Calculated properties

formula  symmetry  case  method  remark  result  experiment
TlPrTe<sub>2</sub>  R-3m, rhombohedral  -  r²SCAN+rVV10  -  shortest Pr–Te distance 3.20 angstrom; shortest Tl–Te distance 3.44 angstrom  -
BaSrSiS<sub>4</sub>  P2<sub>1</sub>/m, monoclinic  -  r²SCAN+rVV10  -  electron effective mass along a direction 7° from the reciprocal axis c* 0.57 m_0; electron effective mass m<sub>e</sub>* at 7° from a 1.9 m_0; electron mass parallel to the b-axis 2.1 m_0  -
WAlO4  C2/m  +2% biaxial strain in the (001) plane, other dimensions held  r2SCAN  doubtful: two programs disagree under PBEsol  E(ε) − E(0) 14.72 meV atom⁻¹  -
Ca(OH)Cl  P63mc  (10-10) surface, ending in half a plane of O2H2 over CaCl, from the bulk band edges  r2SCAN  -  surface ionization potential 7.73 eV  -
AgCu2PSe4  I-42m  -  r²SCAN with spin–orbit coupling  The undoped crystal's own electrons and holes change the coefficient by 10 μV/K or more up to 10¹⁸ per cm³ at 600 K and up to 10¹⁹ at 900 K, and the second set's often at heavier doping and lower temperature too. Those values, of which some even have their sign reversed, hang on the gap, and on giving electrons and holes the same relaxation time. r2SCAN usually makes a gap too narrow. HSE06 gives these bands a gap of 1.22 eV  undoped Seebeck coefficient α at 300 K (scattering rate ∝ DOS) -841 μV K⁻¹; undoped Seebeck coefficient α at 600 K (scattering rate ∝ DOS) -409 μV K⁻¹; undoped Seebeck coefficient α at 900 K (scattering rate ∝ DOS) -262 μV K⁻¹  -
Au<sub>2</sub>InGaO<sub>4</sub>  P-6m2, hexagonal  -  PET-MAD-S 1.6 (machine-learned potential)  -  bulk modulus B<sub>0</sub> 149 GPa  -
Bi<sub>3</sub>InO<sub>7</sub>  C222<sub>1</sub>, orthorhombic  CB electrons  HSE06 with spin–orbit coupling  -  Seebeck coefficient at 600 K and a carrier concentration of 1e+18 cm⁻³ -118 μV K⁻¹; Seebeck coefficient at 600 K and a carrier concentration of 1e+19 cm⁻³ -212 μV K⁻¹; Seebeck coefficient at 600 K and a carrier concentration of 1e+20 cm⁻³ -322 μV K⁻¹; Seebeck coefficient at 600 K and a carrier concentration of 1e+21 cm⁻³ -142 μV K⁻¹  -
Bi<sub>3</sub>MnO<sub>7</sub>  Pm, monoclinic  -  HSE06  -  clamped-ion dielectric permittivity ε(∞) 7.02; index of refraction 2.65; optical anisotropy Δn 0.091; reflectivity below the band gap 0.204; optical polarizability 24.3 Å³ per formula unit  -
LaPdSn<sub>2</sub>  Cmcm, orthorhombic  (131) slab, terminated by Pd over Sn  r2SCAN  -  surface energy per unit area 0.77 J/m2  -
NaMnInCl6  P42nm  -  r²SCAN+U+rVV10  -  m<sub>e</sub>* (∥ ab) 0.59 m_0; m<sub>e</sub>* along c 0.83 m_0  -
Ti<sub>2</sub>NbS<sub>3</sub>Te<sub>3</sub>  P3m1, trigonal  with the lattice vectors of Hf<sub>2</sub>NbS<sub>3</sub>Te<sub>3</sub>  HSE06+D3(BJ)  -  DOS near E<sub>F</sub> (about ±0.2 eV) 0.338 states/eV per atom  -
Sr<sub>2</sub>HTeF  I-4m2, tetragonal  -  r2SCAN  -  E<sub>hull</sub> 14 meV atom⁻¹; cohesive energy E<sub>c</sub> 4.09 eV per atom; density ρ 4.72 g cm⁻³; heat of formation with spin-orbit effects included -2.269 eV per atom  -
Zr<sub>3</sub>PtS<sub>6</sub>Se<sub>2</sub>  P3m1, trigonal  biaxial ε<sub>∥</sub> = -3%, (0001) plane  rev-vdW-DF2  -  E(ε) − E(0) 21.42 meV atom⁻¹; ⟨σ<sub>∥</sub>⟩ (tension positive) -5.122 GPa  -
HfTi<sub>4</sub>C<sub>5</sub>  R-3m, rhombohedral  neutral vacant Ti site (Va<sub>Ti</sub>) (site 2 of 2), 40-atom simulation cell  PBEsol  -  DOS near E<sub>F</sub> (about ±0.4 eV) 0.262 states/eV per atom  -
NbMo  Cmmm, orthorhombic  -  r2SCAN  -  reflectivity for light of wavelength 450 nm 61 %; reflectivity for light of wavelength 550 nm 62 %; reflectivity for light of wavelength 633 nm 63 %; reflectivity for light of wavelength 650 nm 63 %  -
SrMg<sub>2</sub>S<sub>3</sub>  P-3m1, trigonal  F-for-S substitution (F<sub>S</sub>), Wyckoff 2d, x = 1/3, y = 2/3, z = 0.8  HSE06  -  ε(+/0) − E<sub>v</sub> 3.50 eV; E<sub>c</sub> − ε(+/0) 0.03 eV  -
MnIr<sub>2</sub>Zn  Fm-3m, cubic  -  r2SCAN  -  average Bader volume per Mn atom 9.1 Å^3; average Bader volume per Ir atom 17.8 Å^3; average Bader volume per Zn atom 9.6 Å^3  -
BaBS<sub>3</sub>  Pnnm, orthorhombic  -  r²SCAN+rVV10  -  heat of formation -1.24 eV per atom  -
fcc Ar  -  -  HSE06+D3  -  computed E<sub>gap</sub> 10.19 eV  band gap 14.2 eV (exciton series limit in absorption and reflection)
Bi<sub>2</sub>MnHfS<sub>6</sub>  Pbcn, orthorhombic  -  r²SCAN+rVV10  -  heat of formation -0.97 eV per atom  -
Ge<sub>2</sub>SeTe  I-42d, tetragonal  -  r2SCAN  -  min. optical phonon freq. at Γ (imag. as negative) -91.83 cm^-1  -
Ni8AlGe2  Immm  -  r2SCAN  -  computed E<sub>gap</sub> 0.00 eV  -
Pd<sub>8</sub>Zn<sub>2</sub>S  Immm, orthorhombic  -  r2SCAN  -  CIELAB lightness 81; a* coordinate in CIELAB color space -2; b* 5; CIELAB chroma C* 5  -
Ca<sub>7</sub>In<sub>10</sub>  R-3m, rhombohedral  -  r2SCAN  -  width of the photon-energy range with hyperbolic dispersion 0.00 eV; average imaginary part of the interband relative permittivity (800–2500 nm) 43  -
SrCaS<sub>6</sub>  C2, monoclinic  -  r²SCAN with spin–orbit coupling  -  undoped Seebeck coefficient α at 600 K (scattering rate ∝ DOS) 636 μV K⁻¹; undoped Seebeck coefficient α at 900 K (scattering rate ∝ DOS) 567 μV K⁻¹  -
SnAs2Te4  R-3m  -  r²SCAN and r²SCAN+rVV10  has imaginary modes  clamped-ion dielectric permittivity ε(∞) 60.7; index of refraction 7.79; optical anisotropy Δn 1.616; reflectivity below the band gap 0.597; optical polarizability 46.3 Å³ per formula unit; ω<sub>LO</sub>,max 181 cm^-1  -
ScNi<sub>5</sub>Sb  P4/mmm, tetragonal  -  r2SCAN  -  elastic constant C<sub>11</sub> 191 GPa; elastic constant C<sub>12</sub> 120 GPa; elastic constant C<sub>13</sub> 130 GPa; elastic constant C<sub>33</sub> 215 GPa; elastic constant C<sub>44</sub> 76.4 GPa; elastic constant C<sub>66</sub> 78.4 GPa  -
cubic K<sub>2</sub>LiAlF<sub>6</sub>  -  CB electrons  HSE06 with spin–orbit coupling  -  Seebeck coefficient at 600 K and a carrier concentration of 1e+18 cm⁻³ -508 μV K⁻¹; Seebeck coefficient at 600 K and a carrier concentration of 1e+19 cm⁻³ -312 μV K⁻¹; Seebeck coefficient at 600 K and a carrier concentration of 1e+20 cm⁻³ -134 μV K⁻¹  -
Ba2Pt4Ga3Si  P-4m2  -  r2SCAN  -  Ba-5d N(E<sub>F</sub>) per eV per Ba atom 0.51; Pt-5d N(E<sub>F</sub>) per eV per Pt atom 0.35; Ga-4s N(E<sub>F</sub>) per eV per Ga atom 0.088; Ga-4p N(E<sub>F</sub>) per eV per Ga atom 0.47; Si-3p N(E<sub>F</sub>) per eV per Si atom 0.77  -
monolayer MoTeSe stacked on monolayer Mo<sub>x</sub>W<sub>1−x</sub>Te<sub>2</sub> (x = 0.75)  -  -  r²SCAN+rVV10  -  interface binding energy 17.5 meV/Å^2; d<sub>int</sub> 3.68 angstrom; interfacial dipole 0.112 eV  -
CsNiPuS<sub>3</sub>  Cmcm, orthorhombic  -  r²SCAN+rVV10  -  net magnetization 0.23 T  -
C<sub>10</sub>H<sub>8</sub>O<sub>6</sub>Zn  C2/c, monoclinic  (111) slab, terminated by H (out of HC<sub>2</sub>) over H (out of H<sub>2</sub>C<sub>2</sub>), HC (out of ZnHCO<sub>3</sub>), H, H, HO, C, ZnO<sub>3</sub> (out of ZnHCO<sub>3</sub>), HC<sub>2</sub> (out of H<sub>2</sub>C<sub>2</sub>), 2 C (out of HC<sub>2</sub>) and HO<sub>2</sub>  r²SCAN+rVV10  -  depth of empty surface states below the conduction band minimum 0.20 eV; scalar surface stress ½ Tr f (positive if tensile) -0.3 N/m  -